Computed values

Q: What does DFT-r2SCAN give for CuNiRhS4 (Imma, orthorhombic)?
A: The ε_2 at 0.5 eV excluding the intraband (Drude) term is 23, the ε_2 at 0.75 eV excluding the intraband (Drude) term is 18, the ε_2 at 1 eV excluding the intraband (Drude) term is 19, the ε_2 at 1.25 eV excluding the intraband (Drude) term is 19, the ε_2 at 1.5 eV excluding the intraband (Drude) term is 15 and the ε_2 at 2 eV excluding the intraband (Drude) term is 12.

Experiment gives OsSe2 (Pa-3) a formation enthalpy of -0.4698 eV/atom (powder, 298 K, torsion effusion decomposition pressures).
Q: What does r²SCAN+D4 give for OsSe2 (Pa-3, cubic)?
A: The formation energy is -0.30 eV per atom.

Q: What does r²SCAN+U give for NiTi3Sb2(PO4)6 (R3)?
A: The per-atom electron population of the occupied Sb(5p) states is 1.3, the DOS-weighted average of E − E_VBM over occupied Sb 5p states is -6.37 eV, the per-atom electron population of the occupied P(3p) states is 1.0, the DOS-weighted average of E − E_VBM over occupied P 3p states is -7.54 eV, the per-atom electron population of the occupied O(2p) states is 4.9 and the DOS-weighted average of E − E_VBM over occupied O 2p states is -5.40 eV.

Experimentally, EuAuAs (P63/mmc) has a saturation moment per atom of 2.4 μB (in a saturating field, in the basal plane, 1.7 K, magnetisation isotherm).
Q: What does DFT-r2SCAN give for EuAuAs (P63/mmc, hexagonal)?
A: The saturation magnetisation μ_0M_s is 1.15 T and the spin polarization at E_F is 84 %.

Q: What does DFT-HSE06 give for NaCaLaBr6 (P3, trigonal)?
A: The theoretical smallest valence-to-conduction band gap at the same k-point is 5.070 eV, the Hill-averaged shear modulus G_H is 13.38 GPa, the Hill-averaged Young's modulus is 35.33 GPa, the C11 is 46.54 GPa, the C12 is 21.27 GPa and the C13 is 28.65 GPa.

Q: What does DFT-r2SCAN give for La3PdPt2Pb3 (P-62m, hexagonal)?
A: The per-atom electron population of the occupied Pt(5d) states is 9.0, the Pt 5d-band center vs. E_F (occupied states) is -3.35 eV, the per-atom electron population of the occupied Pb(6s) states is 1.5, the Pb 6s-band center vs. E_F (occupied states) is -8.93 eV, the per-atom electron population of the occupied Pb(6p) states is 2.6 and the Pb 6p-band center vs. E_F (occupied states) is -2.58 eV.

Task: estimate the r²SCAN+SOC result for Sr3Te2S (P-3m1, trigonal).
Answer: undoped thermopower S at 900 K with relaxation time inversely proportional to the DOS -108 uV/K

Task: estimate the r²SCAN+rVV10 result for bcc Nb (110) on top of orthorhombic CaB2O4 (101).
Answer: minimum interfacial distance 2.06 Å and interface dipole potential 1.80 eV

Q: What does DFT-r2SCAN give for Ti2Au2C (P-3m1, trigonal)?
A: The D_calc is 11.32 g/cm^3, the ΔE vs. competing phases is 39 meV/atom, the cohesive energy E_c is 5.41 eV per atom and the N(E_F) is 0.43 per eV per atom.

Task: estimate the DFT-r2SCAN result for W2Ru5BeB2 (P4/mbm, tetragonal).
Answer: bulk modulus 311 GPa

Q: What does DFT-HSE06 give for a random substitutional alloy of Ni1.5Mg0.5V2O7 (P21/c, monoclinic)?
A: The theoretical bandgap is 3.95 eV.

Task: estimate the r²SCAN+U result for La3Co2ScO9 (P-3m1, trigonal).
Answer: energy above the hull (EAH) 35 meV/atom and D_calc 6.92 g/cm^3